Calculated properties

HI3Na4 in Pm-3m
functional: PET-OMAD-S (machine-learned potential)
incompressibility: 17 GPa

Mo6S2Se6Tl in R-3
functional: r²SCAN
remark: the magnetic order is undecided
maximum on-site magnetic moment: 0.07 Bohr magnetons
volume magnetization μ0M: 0.03 T
magnitude of the spin polarisation of the Fermi-level density of states: 20 %
energetic preference for ferromagnetism over the lowest-lying alternative ordering: 1.4 meV per magnetic atom

TaVW2 in P4/mmm
functional: r²SCAN
θD^el: 278.4 K

MgNb2O4 in Imm2
functional: r²SCAN
V/N: 11 Å^3/atom

KRh2P2 in I4/mmm, wavelength: 633, thickness: 10
functional: r2SCAN+rVV10
smallest principal plasma frequency ħω_p: 1.16 eV
reflectance (633 nm): 33 %
Q_LSP (−ε′/ε″) at 633 nm: 0.00
CIELAB lightness: 66
a* (redness/greenness): 1
b* (yellowness/blueness): -11

Co3Fe2Sc in P6/mmm
functional: GGA-PBE
crystal density: 6.91 g/cm3
cohesive energy Ec: 4.97 eV per atom
D(EF): 0.64 per eV per atom

rock-salt PbTe in Fm-3m
functional: GGA-PBE
V/N: 35 Å^3/atom
lab value: volume 33.60 Å³/atom (diffraction)

cotunnite-type Cl2Sn in Pnma
functional: r2SCAN+rVV10
formation enthalpy: -1.2 eV per atom
lab value: formation enthalpy -325 kJ/mol, or -1.12 eV/atom (298 K)

rock-salt CsF in Fm-3m, -3% biaxial strain in the (001) plane
functional: PET-OMAD-S (machine-learned potential)
total energy per atom referenced to zero strain: 8.994 meV atom⁻¹
mean in-plane stress σ∥ (positive = tensile): -1.987 GPa

F3NaSn in P63mc
functional: r²SCAN
net spin moment: 0.0 μB/atom

BaCo2O4 in I-4
functional: r2SCAN+U
theoretical smallest direct gap: 1.34 eV

delafossite AgInO2, under biaxial strain of +1% in the (0001) plane
functional: SCAN
V/N: 15 Å^3/atom
lab value: unstrained AgInO2 (R-3m): volume 14.63 Å³/atom (diffraction)